{"formula": "KSn (I41/acd, 64 atoms per cell, 295 K, diffraction)", "source": "measured", "conventional cell volume": "2427 Å³, or 37.93 Å³ per atom"}
{"formula": "YbPd3 (Pm-3m, Z = 1, diffraction)", "source": "measured", "conventional cell volume": "66.23 Å³, or 16.56 Å³ per atom"}
{"formula": "KCuC2 (P42/mmc, 8 atoms per cell, 298 K, time-of-flight neutron powder diffraction)", "source": "measured", "conventional cell volume": "183.4 Å³, or 22.92 Å³ per atom"}
{"formula": "Mn(OH)2 (pyrochroite, P-3m1, 5 atoms per cell)", "source": "measured", "conventional cell volume": "45.24 Å³, or 9.05 Å³ per atom"}
{"formula": "Bi (R-3m, hexagonal axes, 6 atoms per cell, diffraction)", "source": "measured", "conventional cell volume": "212.3 Å³, or 35.38 Å³ per atom"}
{"formula": "Na2Li2B2O5 (Cmcm, Z = 4, 296 K, diffraction)", "source": "measured", "conventional cell volume": "443.3 Å³, or 10.07 Å³ per atom"}
{"formula": "C5H3NS (C2/c, 80 atoms per cell, 150 K, diffraction)", "source": "measured", "conventional cell volume": "893.1 Å³, or 11.16 Å³ per atom"}
{"formula": "HfCuHg2 (F-43m, Z = 4, diffraction)", "source": "measured", "conventional cell volume": "338.6 Å³, or 21.16 Å³ per atom"}